wurtzite AlP [P63mc] by r2SCAN+rVV10 => calculated bandgap energy 2.25 eV [measured: AlP (F-43m): band gap 2.45 eV (300 K, indirect absorption edge)]
IrNi2Co7 [C2/m] by DFT-r2SCAN => DOS at the Fermi level (SOC included) 0.99 per eV per atom, cohesion energy calculated with SO coupling 4.75 eV/atom
CuY2FrS4 [Cmcm] by DFT-r2SCAN => average QTAIM atomic volume of Fr 35.8 Å³, average QTAIM atomic volume of Y 15.0 Å³, average QTAIM atomic volume of Cu 13.5 Å³, average QTAIM atomic volume of S 29.7 Å³
FeLa2LiO6 [R-3], -0.75% strain applied along the [0001] axis by DFT-HSE06 (remark: not the ground state) => harmonic mean of the directional hole effective masses 1.507 m₀, maximum site-projected spin moment 2.708 Bohr magnetons, strain-induced change in total energy 0.451 meV atom⁻¹, σ (uniaxial, tension positive) -1.726 GPa
Al7PdCa2 [P-4m2] by DFT-r2SCAN => ρλ figure of merit along the worst transport axis 59.0 ×10⁻¹⁶ Ω m²
InLuS2 [R3m] by DFT-PBEsol => harmonic mean of the directional hole effective masses 0.278 m₀, Hill-averaged shear modulus GH 25.96 GPa, Young's modulus E in the Hill approximation 66.08 GPa, second-order elastic constant C11 84.01 GPa, second-order elastic constant C12 26.03 GPa
Co3Mn3S8 [R-3m] by DFT-r2SCAN => volumetric mass density 4.26 g cm⁻³
ZnNiRuTi [Pmmm], fixed ScRuNiZn cell by DFT-r2SCAN (remark: doubtful) => average DOS within approximately ±0.2 eV of the Fermi level 0.274 states/eV per atom
Al3W [C2/m], V_Al[0] center (site 1 of 6), in the tungsten-rich limit, using a cell of 32 atoms by DFT-r2SCAN => energy of formation 2.23 eV
GaHg2AgTe4 [I-42m] by Hartree-Fock => volume per atom 36.2 A^3/atom
NbCrCa2O6 [Fm-3m] by r2SCAN+U => largest on-site spin moment (sphere-integrated) 2.30 Bohr magnetons
TlSe-type thallium indium diselenide, temperature: 300 by Boltzmann equation in r2SCAN+rVV10 => κl,avg (300 K, phonon BTE, r2SCAN) 0.75 W/mK, 300 K lattice thermal conductivity (LTC) in the lowest-κ direction from r2SCAN Boltzmann transport calculations 0.38 W/mK, lattice thermal conductivity anisotropy ratio κ_max/κ_min at 300 K (BTE, r2SCAN) 3.96, mean phonon Γ/ω at 300 K (r2SCAN BTE) 6.12 %, proportion of κL due to wave-like phonon tunnelling at 300 K (Boltzmann equation, r2SCAN) 11.63 %
strontium oxide (SrO) [Pm-3m], free carriers (electrons) by HSE06 + SOC => thermoelectric power at 600 K and a carrier density of 1e+18 cm⁻³ -594 μV/K, thermoelectric power at 600 K and a carrier density of 1e+19 cm⁻³ -396 μV/K, thermoelectric power at 600 K and a carrier density of 1e+20 cm⁻³ -206 μV/K, thermoelectric power at 600 K and a carrier density of 1e+21 cm⁻³ -65 μV/K
Pd2AuCu2 [C2/m] by DFT (LDA) => average DOS within approximately ±0.4 eV of the Fermi level 0.475 states/eV per atom
Cr3C2 [Cmcm], +1.2% uniaxial strain along [010] by DFT-HSE06 => average DOS within approximately ±0.2 eV of the Fermi level 0.397 states/eV per atom, strain-induced change in total energy 1.806 meV atom⁻¹, σ (uniaxial, tension positive) 5.629 GPa
IrRuZrSc [F-43m] by MACE-MPA-0 (machine-learned potential) => softest optical mode frequency at q = 0 (negative if unstable) 149.2 cm⁻¹
BeHgTe2 [I-42d] by r2SCAN+rVV10 and r2SCAN => maximum thickness-shear-mode (TSM) coupling coefficient k² 0.5 %, maximum e31,f 0.15 C/m², highest figure of merit for piezoelectric energy harvesting 0.2 GPa
Al4ZnCa [F-43m] by revTPSS => volume per atom 19.2 A^3/atom
cubic ruthenium diselenide, free carriers (electrons) by r2SCAN + SOC (remark: The undoped crystal's own electrons and holes change the coefficient by 10 μV/K or more up to 10¹⁸ per cm³ at 600 K and up to 10¹⁹ at 900 K, and the second set's often at heavier doping and lower temperature too. Those values hang on the gap, and on giving electrons and holes the same relaxation time. r2SCAN usually makes a gap too narrow. HSE06 gives these bands a gap of 1.24 eV) => thermoelectric power at 300 K and a carrier density of 1e+18 cm⁻³ -348 μV/K, thermoelectric power at 300 K and a carrier density of 1e+19 cm⁻³ -164 μV/K, thermoelectric power at 300 K and a carrier density of 1e+20 cm⁻³ -48 μV/K
TaN(10-10) (P-62m) on BaZnO2(0001) by r2SCAN+rVV10 (remark: this method failed a lab check: work of separation) => work of separation 3.43 J m⁻²
GdNa9Ge4S12 [C2] by DFT-r2SCAN => average QTAIM atomic volume of Na 9.7 Å³, average QTAIM atomic volume of Gd 17.0 Å³, average QTAIM atomic volume of Ge 14.5 Å³, average QTAIM atomic volume of S 35.0 Å³
Ga2SiS [I-42d], V_S center by DFT-HSE06 (remark: further charges may be stable) => E(2+/0) - E_VBM 0.63 eV, E_CBM - E(2+/0) 1.48 eV, E(0/2-) - E_VBM 1.30 eV, E_CBM - E(0/2-) 0.81 eV
MoNb2Sb [Ama2] by DFT-r2SCAN => average QTAIM atomic volume of Nb 15.6 Å³, average QTAIM atomic volume of Mo 17.7 Å³, average QTAIM atomic volume of Sb 21.7 Å³
Hg4Zn2Se5Te [P3m1], (10-10) plane strained biaxially by +1% by Stillinger-Weber (force field) => softest optical mode frequency at q = 0 (negative if unstable) 22.07 cm⁻¹